Computed values

triclinic Ag₃F₈ (space group P1̄) by r²SCAN -> volume 15.1 Å³ per atom; vs experimental value: Ag3F8 (P21/c): volume 13.71 Å³/atom (diffraction)
trigonal NaSrCu₂P₂ (space group P3̄m1) by r²SCAN -> volume 19.6 Å³ per atom
TlHg5Br11 (space group C2/m) by r2SCAN+rVV10 -> volume 31.1 Å³ per atom
hexagonal HfGa₂ (space group P6/mmm) by GGA-PBEsol (remark: doubtful: the k-mesh, or the interpolation on it, may be too coarse) -> volume 16.8 Å³ per atom; vs experimental value: HfGa2 (I41/amd): volume 17.36 Å³/atom (diffraction)